At the r2SCAN level, ZrZnInGa (Pmmm, orthorhombic) (remark: metallic, and in good metals electrons carry most of the heat) shows a B/G ratio of 1.65, a longitudinal elastic wave velocity (vl) of 4.87 km/s, a vt of 2.82 km/s, a Debye velocity of 3.13 km/s, a Debye characteristic temperature of 354 K and a minimum lattice thermal conductivity κ_min of 0.84 W/m-K.
According to r2SCAN, Ho2Cu2O5 (Pna21, orthorhombic) has a B/G ratio of 2.47, a longitudinal elastic wave velocity (vl) of 5.22 km/s, a vt of 2.68 km/s, a Debye velocity of 3.00 km/s, a Debye characteristic temperature of 381 K and a minimum lattice thermal conductivity κ_min of 1.1 W/m-K.
According to r2SCAN, Ag5Sb (C2/m) (remark: metallic, and in good metals electrons carry most of the heat) has a B/G ratio of 5.17, a longitudinal elastic wave velocity (vl) of 3.37 km/s, a vt of 1.32 km/s, a Debye velocity of 1.50 km/s, a Debye characteristic temperature of 168 K and a minimum lattice thermal conductivity κ_min of 0.47 W/m-K.
According to r²SCAN+rVV10, C2H9NO6P2 (P-1, triclinic) has a B/G ratio of 2.50, a longitudinal elastic wave velocity (vl) of 4.58 km/s, a vt of 2.34 km/s, a Debye velocity of 2.62 km/s, a Debye characteristic temperature of 379 K and a minimum lattice thermal conductivity κ_min of 1.2 W/m-K.
According to r2SCAN, Sc6ZrIn (P4/mmm, tetragonal) (remark: metallic, and in good metals electrons carry most of the heat) has a B/G ratio of 1.78, a longitudinal elastic wave velocity (vl) of 5.18 km/s, a vt of 2.93 km/s, a Debye velocity of 3.26 km/s, a Debye characteristic temperature of 337 K and a minimum lattice thermal conductivity κ_min of 0.74 W/m-K.
According to r2SCAN, Mg3IrAl3Si2 (P-62m, hexagonal) (remark: metallic, and in good metals electrons carry most of the heat) has a B/G ratio of 2.37, a longitudinal elastic wave velocity (vl) of 5.82 km/s, a vt of 3.02 km/s, a Debye velocity of 3.38 km/s, a Debye characteristic temperature of 391 K and a minimum lattice thermal conductivity κ_min of 1.0 W/m-K.
According to r²SCAN+U, K4Mg3MnF12 (Im-3m) has a B/G ratio of 1.69, a longitudinal elastic wave velocity (vl) of 6.49 km/s, a vt of 3.73 km/s, a Debye velocity of 4.14 km/s, a Debye characteristic temperature of 523 K and a minimum lattice thermal conductivity κ_min of 1.4 W/m-K.
At the r2SCAN level, Zr3NbFe4 (P4/mmm, tetragonal) (remark: metallic, and in good metals electrons carry most of the heat) shows a B/G ratio of 2.63, a longitudinal elastic wave velocity (vl) of 5.28 km/s, a vt of 2.65 km/s, a Debye velocity of 2.97 km/s, a Debye characteristic temperature of 353 K and a minimum lattice thermal conductivity κ_min of 0.94 W/m-K.
At the r2SCAN level, La5NS4 (R-3m, rhombohedral) (remark: metallic, and in good metals electrons carry most of the heat) shows a B/G ratio of 2.03, a longitudinal elastic wave velocity (vl) of 5.10 km/s, a vt of 2.78 km/s, a Debye velocity of 3.10 km/s, a Debye characteristic temperature of 320 K and a minimum lattice thermal conductivity κ_min of 0.71 W/m-K.
According to r2SCAN, TiMo3Mn2B4 (Amm2, orthorhombic) (remark: metallic, and in good metals electrons carry most of the heat) has a B/G ratio of 1.35, a longitudinal elastic wave velocity (vl) of 8.07 km/s, a vt of 4.93 km/s, a Debye velocity of 5.44 km/s, a Debye characteristic temperature of 736 K and a minimum lattice thermal conductivity κ_min of 2.1 W/m-K.
At the r²SCAN+rVV10 level, SrCaMgAs2 (Cmc21, orthorhombic) shows a B/G ratio of 1.46, a longitudinal elastic wave velocity (vl) of 4.78 km/s, a vt of 2.86 km/s, a Debye velocity of 3.17 km/s, a Debye characteristic temperature of 317 K and a minimum lattice thermal conductivity κ_min of 0.66 W/m-K.
According to r2SCAN, chalcopyrite MgSiN2 (I-42d, tetragonal) has a B/G ratio of 1.76, a longitudinal elastic wave velocity (vl) of 10.2 km/s, a vt of 5.81 km/s, a Debye velocity of 6.46 km/s, a Debye characteristic temperature of 877 K and a minimum lattice thermal conductivity κ_min of 2.5 W/m-K. In experiments on MgSiN2 (Pna21), the longitudinal speed of sound is 10.33 km/s (polycrystal), the transverse speed of sound is 5.99 km/s (polycrystal), the mean speed of sound is 6.65 km/s (polycrystal) and the Debye temperature is 900 K (polycrystal, from elastic constants).
At the r2SCAN level, YGaGe2 (P4/mmm) (remark: metallic, and in good metals electrons carry most of the heat) shows a B/G ratio of 2.26, a longitudinal elastic wave velocity (vl) of 4.40 km/s, a vt of 2.32 km/s, a Debye velocity of 2.59 km/s, a Debye characteristic temperature of 286 K and a minimum lattice thermal conductivity κ_min of 0.69 W/m-K.
At the r2SCAN level, Sr3Cu4Si2 (C2/m, monoclinic) (remark: metallic, and in good metals electrons carry most of the heat) shows a B/G ratio of 1.99, a longitudinal elastic wave velocity (vl) of 4.28 km/s, a vt of 2.35 km/s, a Debye velocity of 2.62 km/s, a Debye characteristic temperature of 282 K and a minimum lattice thermal conductivity κ_min of 0.66 W/m-K.
At the r²SCAN+rVV10 level, botallackite (Cu2(OH)3Cl) shows a B/G ratio of 2.01, a longitudinal elastic wave velocity (vl) of 4.72 km/s, a vt of 2.58 km/s, a Debye velocity of 2.88 km/s, a Debye characteristic temperature of 389 K and a minimum lattice thermal conductivity κ_min of 1.1 W/m-K.
At the r2SCAN level, AuIn2Ga (R3m, rhombohedral) (remark: metallic, and in good metals electrons carry most of the heat) shows a B/G ratio of 5.93, a longitudinal elastic wave velocity (vl) of 2.81 km/s, a vt of 1.04 km/s, a Debye velocity of 1.18 km/s, a Debye characteristic temperature of 123 K and a minimum lattice thermal conductivity κ_min of 0.33 W/m-K.
At the r2SCAN level, CaY2Pd3Al3 (Amm2, orthorhombic) (remark: metallic, and in good metals electrons carry most of the heat) shows a B/G ratio of 3.09, a longitudinal elastic wave velocity (vl) of 4.72 km/s, a vt of 2.25 km/s, a Debye velocity of 2.53 km/s, a Debye characteristic temperature of 277 K and a minimum lattice thermal conductivity κ_min of 0.70 W/m-K.
At the r2SCAN level, HfBe13 (Fm-3c, cubic) (remark: metallic, and in good metals electrons carry most of the heat) shows a B/G ratio of 0.92, a longitudinal elastic wave velocity (vl) of 8.89 km/s, a vt of 5.91 km/s, a Debye velocity of 6.47 km/s, a Debye characteristic temperature of 933 K and a minimum lattice thermal conductivity κ_min of 2.7 W/m-K.
At the r²SCAN+rVV10 level, CH3Cl3Te (P21/c) shows a B/G ratio of 2.66, a longitudinal elastic wave velocity (vl) of 2.53 km/s, a vt of 1.27 km/s, a Debye velocity of 1.42 km/s, a Debye characteristic temperature of 160 K and a minimum lattice thermal conductivity κ_min of 0.40 W/m-K.
According to r2SCAN, AgBSe2 (Cc) has a B/G ratio of 2.29, a longitudinal elastic wave velocity (vl) of 2.89 km/s, a vt of 1.52 km/s, a Debye velocity of 1.70 km/s, a Debye characteristic temperature of 177 K and a minimum lattice thermal conductivity κ_min of 0.40 W/m-K.
According to r2SCAN, La3ZnAl3Ge2 (P-62m) (remark: metallic, and in good metals electrons carry most of the heat) has a B/G ratio of 2.70, a longitudinal elastic wave velocity (vl) of 4.31 km/s, a vt of 2.15 km/s, a Debye velocity of 2.41 km/s, a Debye characteristic temperature of 252 K and a minimum lattice thermal conductivity κ_min of 0.59 W/m-K.
According to r2SCAN, CaMg3Rh4 (P4/mmm, tetragonal) (remark: metallic, and in good metals electrons carry most of the heat) has a B/G ratio of 2.04, a longitudinal elastic wave velocity (vl) of 5.12 km/s, a vt of 2.79 km/s, a Debye velocity of 3.11 km/s, a Debye characteristic temperature of 368 K and a minimum lattice thermal conductivity κ_min of 0.94 W/m-K.
At the r2SCAN level, Sc7Sb (Fm-3m, cubic) (remark: metallic, and in good metals electrons carry most of the heat) shows a B/G ratio of 1.99, a longitudinal elastic wave velocity (vl) of 5.17 km/s, a vt of 2.83 km/s, a Debye velocity of 3.16 km/s, a Debye characteristic temperature of 326 K and a minimum lattice thermal conductivity κ_min of 0.73 W/m-K.
According to r2SCAN, GdPd2Al3 (P6/mmm, hexagonal) (remark: metallic, and in good metals electrons carry most of the heat) has a B/G ratio of 1.78, a longitudinal elastic wave velocity (vl) of 5.48 km/s, a vt of 3.10 km/s, a Debye velocity of 3.45 km/s, a Debye characteristic temperature of 395 K and a minimum lattice thermal conductivity κ_min of 0.96 W/m-K.